First-principles data

Experimentally, ZnTe (F-43m) has a band gap of 2.39 eV (2 K). According to hybrid DFT (HSE06), zinc telluride (F-43m, cubic) has a theoretical energy band gap of 2.30 eV.
At the DFT (r2SCAN) level, Zn10AgY (Pmmm, orthorhombic) shows an Y-site V_zz of -1.83 ×10²¹ V/m², an EFG asymmetry (Y) of 0.32, an Ag-site V_zz of 3.53 ×10²¹ V/m² and an EFG asymmetry (Ag) of 0.10.
At the DFT (LDA) level, cubic Laves phase Cr2Ta shows a lowest optical-branch frequency at the BZ center (negative for an imaginary mode) of 154.5 cm⁻¹.
At the MACE-MPA-0 (machine-learned potential) level, W3Mo2Ru3 (Pm) (at 10 GPa) shows a cell volume per atom of 14.7 Å³ per atom.
According to DFT (r2SCAN), LaCaN4 (C2, monoclinic) has a theoretical energy band gap of 0.00 eV.
At the r2SCAN with HSE06 band edges level, V_O in CaP4O11 (Cmce, orthorhombic) (Wyckoff site 16g, x = 0.13, y = 0.15, z = 0.6, growth conditions minimizing the defect's E_form) (remark: further charges may be stable) shows a ΔH_f (E_F = E_VBM + E_g/2) of 0.69 eV.
According to DFT (r2SCAN), MoSi (P213) has an Im ε_inter at ħω = 0.5 eV of 95, an Im ε_inter at ħω = 0.75 eV of 45, an Im ε_inter at ħω = 1 eV of 32, an Im ε_inter at ħω = 1.25 eV of 18, an Im ε_inter at ħω = 1.5 eV of 16 and an Im ε_inter at ħω = 2 eV of 11.
At the DFT (r2SCAN) level, Zn3Be2Se5 (R3m, rhombohedral) shows a ΔE_f of -0.84 eV/atom.
At the DFT-PBEsol level, Mg2SbAs3 (C2) shows a CBM effective mass of 0.21 m₀.
At the DFT (r2SCAN) level, the (01-12) surface of Mg2MnTi3S8 (R-3m) (ending in Ti2S4 over Mg and, on the other side, ending in Mg over 2 S) shows a mean surface energy γ of 0.54 J m⁻² and a mean tensile surface stress averaged over in-plane directions of 1.4 N/m.
At the DFT (r2SCAN) level, Ca2SrBaO4 (P4/mmm, tetragonal) shows a mean electronic dielectric constant ε_∞ of 3.651, a direction-averaged n(0) of 1.911 and a birefringence Δn (n_e − n_o) of 0.000.
According to r2SCAN+rVV10, Ge17Si33S50 glass (at.%) (remark: a learned potential made the glass; this method failed its lab check; its conductivities tend to be low) has a κ_AF at 600 K of 0.262 W m-1 K-1.
At the DD-RSH-CAM level, POFCl2 (P21/c, monoclinic) (pressurized to 4 GPa) shows a theoretical minimum direct band gap of 9.733 eV.
According to DFT (r2SCAN), Be4H7Br (Pmn21, orthorhombic) has a ΔE_f of -0.19 eV/atom.
According to r2SCAN with spin–orbit coupling, Ca4PS2Br (P2/m, monoclinic) has a VB spin splitting of 0.00 meV, a valence-band spin-splitting constant of 0.00 eV Å, a conduction-band spin splitting of 0.00 meV and a conduction band spin splitting parameter α_c of 0.00 eV Å.
According to HSE06+D3(BJ), SnVS3Se (P3m1, trigonal) (constrained to the VPtS3Se lattice) has a maximum local spin moment of 1.360 μ_B.
At the the study of doping limits (r2SCAN, against HSE06's band edges) level, BiRb3S3 (P213, cubic) shows an n-type Fermi-level limit below E_C of 0.47 eV.
At the r2SCAN+rVV10 level, HgGeS (Pmmn, orthorhombic) shows a ρ × λ (worst axis) of 230 ×10⁻¹⁶ Ω m².
According to DFT (r2SCAN), Cu6PtPd5 (Cmmm, orthorhombic) has a mean atoms-in-molecules (AIM) basin volume for Pd of 15.5 Å^3, a mean atoms-in-molecules (AIM) basin volume for Pt of 17.6 Å^3 and a mean atoms-in-molecules (AIM) basin volume for Cu of 10.7 Å^3.
At the HSE06+BSE level, cristobalite-type PNO (I212121, orthorhombic) (+1.6% uniaxial deformation along [100]) shows a binding energy of the lowest Q = 0 exciton of 0.982 eV, a first bright exciton energy E_X of 6.229 eV and a refractive index at λ = 589 nm from the Bethe–Salpeter equation of 1.850.
At the DFT (r2SCAN) level, CoCrAs2 (P-3m1, trigonal) shows a L* of 72, a CIELAB a* of 0.00, a b* value of 4 and a C*_ab of 4.
At the r2SCAN+rVV10 level, Pb2GeSi (P3m1, trigonal) (remark: doubtful: it includes the strain energy of another functional's geometry) shows a ΔE_f of 0.37 eV/atom.
According to HSE06 with spin–orbit coupling, Mo2Te3Se (P3m1, trigonal) has an undoped conductivity σ along lattice vector a divided by scattering time τ at 600 K of 0.0013 ×10¹⁸ per Ω m s, an undoped conductivity σ along lattice vector a divided by scattering time τ at 900 K of 0.049 ×10¹⁸ per Ω m s, a conductivity-to-relaxation-time ratio (undoped, c direction, 600 K) of 0.00015 ×10¹⁸ per Ω m s and a conductivity-to-relaxation-time ratio (undoped, c direction, 900 K) of 0.0080 ×10¹⁸ per Ω m s.
According to r2SCAN+rVV10 shifted to the HSE06 gap, TiCoCsSe3 (P21/m, monoclinic) has a refractive index n at 31° from [100] (λ = 589 nm) of 3.05, a refractive index along the b axis at 589 nm of 3.12 and an index of refraction at 589 nm for light polarized 58° from the c-axis of 2.95.